With LDA, we obtain for Ba4SbP (P4/mmm) (remark: without LO-TO splitting) a highest-frequency Γ mode without LO–TO splitting of 229 cm^-1.

With GGA-PBEsol, we obtain for Ta2AuZn (P4/mmm) (remark: without LO-TO splitting) a highest-frequency Γ mode without LO–TO splitting of 235 cm^-1.

With SG4, we obtain for BaMg2Cu2 (I4/mmm) (+1.5% uniaxial strain along [001], other dimensions held) (remark: without LO-TO splitting) a highest-frequency Γ mode without LO–TO splitting of 249 cm^-1.

Calculations on Ti3Au (P4/mmm) (+1% biaxial strain in the (001) plane) with HSE12s (remark: without LO-TO splitting) yield a highest-frequency Γ mode without LO–TO splitting of 267 cm^-1.

Calculations on skutterudite BaFe4Sb12 with r²SCAN (remark: has imaginary modes; without LO-TO splitting) yield a highest-frequency Γ mode without LO–TO splitting of 252 cm^-1.

With LDA, we obtain for Co3Ni (Pm-3m) (at 4.5 GPa) (remark: without LO-TO splitting) a highest-frequency Γ mode without LO–TO splitting of 283 cm^-1.

In the lab, BaSi2 (orthorhombic, Pnma) shows a highest zone-centre phonon of 486 cm⁻¹ (film, Raman microscopy). Calculations on BaSi2 (P6/mmm) (-0.5% uniaxial strain along [11-20]) with r²SCAN (remark: without LO-TO splitting) yield a highest-frequency Γ mode without LO–TO splitting of 430 cm^-1.

Calculations on GaAl5P5As (Cm) (-2% biaxial strain in the (001) plane) with r²SCAN (remark: without LO-TO splitting) yield a highest-frequency Γ mode without LO–TO splitting of 460 cm^-1.

With GGA-PBEsol, we obtain for HgGa2S2Se2 (C2) (+1.5% shear strain between [100] and [010]) (remark: without LO-TO splitting) a highest-frequency Γ mode without LO–TO splitting of 340 cm^-1.

When BaTiO3 (R3m) is measured, the highest zone-centre phonon is 522 cm⁻¹ (single crystal, Raman scattering). With r²SCAN, we obtain for rhombohedral BaTiO3 (remark: without LO-TO splitting) a highest-frequency Γ mode without LO–TO splitting of 525 cm^-1.

Calculations on AlMo7 (P4/mmm) with r²SCAN (remark: without LO-TO splitting) yield a highest-frequency Γ mode without LO–TO splitting of 325 cm^-1.

Measurements on InNbO4 (P2/c) find a highest zone-centre phonon of 817 cm⁻¹ (powder, Raman spectroscopy). With GGA-PBEsol, we obtain for InNbO4 (Pnc2) (remark: without LO-TO splitting) a highest-frequency Γ mode without LO–TO splitting of 819 cm^-1.

With PET-OMat-S (machine-learned potential), we obtain for Ga3BP4 (R3m) (remark: without LO-TO splitting) a highest-frequency Γ mode without LO–TO splitting of 709 cm^-1.

Calculations on ordered In0.2Ga0.4Al0.4As (R3m) with r²SCAN (remark: without LO-TO splitting) yield a highest-frequency Γ mode without LO–TO splitting of 378 cm^-1.

With MACE-MPA-0 (machine-learned potential), we obtain for A15 Ta3Au (-0.5% biaxial strain in the (001) plane) (remark: without LO-TO splitting) a highest-frequency Γ mode without LO–TO splitting of 90 cm^-1.

With SevenNet-l3i5 (machine-learned potential), we obtain for CsAgAsCl6 (C2) (remark: without LO-TO splitting) a highest-frequency Γ mode without LO–TO splitting of 278 cm^-1.

With r²SCAN, we obtain for Pb5ZnS3Se3 (R3) (remark: without LO-TO splitting) a highest-frequency Γ mode without LO–TO splitting of 223 cm^-1.

Calculations on Ti2Sn (I4/mmm) (on the lattice of Hf2Sn) with r²SCAN (remark: without LO-TO splitting) yield a highest-frequency Γ mode without LO–TO splitting of 207 cm^-1.

With MACE-MPA-0 (machine-learned potential), we obtain for LaMnTiGe2 (I-4m2) (remark: without LO-TO splitting) a highest-frequency Γ mode without LO–TO splitting of 246 cm^-1.

Calculations on MgY2ScAs (P4/mmm) with HSE (remark: without LO-TO splitting) yield a highest-frequency Γ mode without LO–TO splitting of 377 cm^-1.

Calculations on Mn2Ti3GaS8 (R-3m) with MACE-MPA-0 (machine-learned potential) (remark: not the ground state; without LO-TO splitting) yield a highest-frequency Γ mode without LO–TO splitting of 351 cm^-1.

Calculations on NaGdO2 (I41/amd) with r²SCAN (remark: without LO-TO splitting) yield a highest-frequency Γ mode without LO–TO splitting of 405 cm^-1.

Calculations on Cu2Ge(PO4)2(OH)2·4H2O (P21/c) with r²SCAN (remark: without LO-TO splitting) yield a highest-frequency Γ mode without LO–TO splitting of 3767 cm^-1.

Calculations on BiSc3(BO3)4 (R32) with r²SCAN (remark: has imaginary modes; without LO-TO splitting) yield a highest-frequency Γ mode without LO–TO splitting of 1270 cm^-1.

Calculations on La2Ga2TeSe3 (Pm) with GGA-PBEsol (remark: without LO-TO splitting) yield a highest-frequency Γ mode without LO–TO splitting of 209 cm^-1.

Calculations on TiIrCu (Cmcm) (at 7.5 GPa) with PET-OMAD-S (machine-learned potential) (remark: without LO-TO splitting) yield a highest-frequency Γ mode without LO–TO splitting of 296 cm^-1.

Calculations on Ruddlesden-Popper Ba2PbO4 with HSE (remark: without LO-TO splitting) yield a highest-frequency Γ mode without LO–TO splitting of 560 cm^-1.

With PET-OMAD-S (machine-learned potential), we obtain for V3Te (Pm-3n) (remark: without LO-TO splitting) a highest-frequency Γ mode without LO–TO splitting of 285 cm^-1.

Calculations on Hg3ZnSe4 (Amm2) with Stillinger-Weber (force field) (remark: without LO-TO splitting) yield a highest-frequency Γ mode without LO–TO splitting of 299 cm^-1.

With r2SCAN+D3(BJ)-ATM, we obtain for Bi2TlO4F (C2/m) (remark: without LO-TO splitting) a highest-frequency Γ mode without LO–TO splitting of 485 cm^-1.

Measurements on unstrained S (Fddd) find a highest zone-centre phonon of 476.8 cm⁻¹ (vibrational spectroscopy below 20 K). Calculations on S (P3221) (-0.75% uniaxial strain along [0001]) with r2SCAN+D3(BJ) (remark: without LO-TO splitting) yield a highest-frequency Γ mode without LO–TO splitting of 508 cm^-1.

With GGA-PBEsol, we obtain for ZrTi2O6 (Cm) (at 7.5 GPa) (remark: without LO-TO splitting) a highest-frequency Γ mode without LO–TO splitting of 822 cm^-1.